We ran MS1 on SrBi2O6 in P-31m (+2% uniaxial strain along [11-20]) and found that its volume is 16.5 Å3/atom. When unstrained SrBi2O6 (P-31m) is measured, the volume is 15.77 Å³/atom (diffraction).
When amorphous Sb<sub>5</sub>S<sub>84</sub>Se<sub>11</sub> is calculated with r²SCAN with HSE06's shift (remark: a learned potential made the glass; this method failed a lab check: Tauc gap, between like materials), the calculated Tauc band gap is 2.05 eV.